First-principles data

| Crystal | Space group | System | Theory | Average linear CTE at room temperature [×10⁻⁶ K⁻¹] | Heat-capacity-weighted average of the mode Grüneisen parameters at room temperature | CP(T = 300 K) [J/(mol K)] | Third-law entropy at 298.15 K [J/(mol K)] | measured |
|---|---|---|---|---|---|---|---|---|
| LiF | Fm-3m | at 20 GPa | PBEsol | 12.88 | 1.353 | 35.66 | 24.78 | LiF (Fm-3m) at ambient pressure: linear thermal expansion coefficient = 34.1 10⁻⁶/K (powder, 303 K, X-ray diffraction), heat capacity = 41.6 J/(mol K) (298 K); LiF (cubic, Fm-3m) at ambient pressure: standard entropy = 35.9 J/(mol K) (298 K); LiF (rock salt, Fm-3m) at ambient pressure: Grüneisen parameter = 1.6 (single crystal, 300 K, from expansion, bulk modulus and heat capacity) |